Calculated properties

r2SCAN+rVV10 run on IrCaSi3 (#107) (remark: doubtful: it includes the strain energy of another functional's geometry) finished: ΔEf = -0.67 eV/atom
r²SCAN run on Tc2SrAs2 (#139) finished: ΔEf = -0.58 eV/atom
HSE06 run on BeYNaS3 (#63) finished: ΔEf = -1.67 eV/atom
r2SCAN+D4 run on P2NH3S2 (#8) finished: ΔEf = -0.23 eV/atom
r²SCAN run on Tl2RhF5 (P4/mmm) finished: ΔEf = -1.88 eV/atom
r2SCAN+rVV10 run on Al3ScC3 (#194) finished: ΔEf = -0.51 eV/atom
r2SCAN+rVV10 run on BeNaN (#194) finished: ΔEf = -0.71 eV/atom
optB86b-vdW run on In3Te2Se2 (#166) finished: ΔEf = -0.38 eV/atom
r2SCAN+rVV10 run on gallium antimonate (GaSbO4) (#14) finished: ΔEf = -1.87 eV/atom
r2SCAN+U run on CoKO2 (#33) finished: ΔEf = -1.41 eV/atom
LDA run on anti-rutile dititanium nitride (remark: doubtful: it includes the strain energy of another functional's geometry) finished: ΔEf = -1.63 eV/atom; vs experimental value: formation enthalpy -397.4 kJ/mol (handbook value quoted as experimental)
r2SCAN+rVV10 run on ZnCsAs (#194) finished: ΔEf = -0.57 eV/atom
r²SCAN run on HfFeSb (Pnma) finished: ΔEf = -0.30 eV/atom
GGA-PBE run on boron phosphide (BP) (#187) finished: ΔEf = 0.87 eV/atom; vs experimental value: BP (F-43m): formation enthalpy -115 kJ/mol (from β-rhombohedral boron and white phosphorus, at 298 K, by fluorine combustion calorimetry)
PBE0 run on barium metasilicate (BaSiO3) (#36) finished: ΔEf = -3.10 eV/atom; vs experimental value: BaSiO3 (P212121): formation enthalpy -1623.6 kJ/mol (298 K)
r²SCAN run on AlCaLiH6 (#149) finished: ΔEf = -0.38 eV/atom
r²SCAN run on Sn2Pd2ThY (#156) finished: ΔEf = -0.92 eV/atom
r²SCAN run on Mn3LiS4 (#121) finished: ΔEf = -1.08 eV/atom
GGA-PBEsol run on InBN2 (P-4m2) finished: ΔEf = -0.12 eV/atom
rev-vdW-DF2 run on Cu2CaSb2 (#164) (remark: doubtful: it includes the strain energy of another functional's geometry) finished: ΔEf = -0.30 eV/atom
r²SCAN run on HfTa3VC5 (Cm), no spin finished: ΔEf = -0.71 eV/atom
r²SCAN run on Cu2BaKTe4 (#107) finished: ΔEf = -0.81 eV/atom
r²SCAN run on OsTeSe (#198) finished: ΔEf = -0.18 eV/atom
r²SCAN run on Pt4Hf3Sb4 (#215) finished: ΔEf = -0.93 eV/atom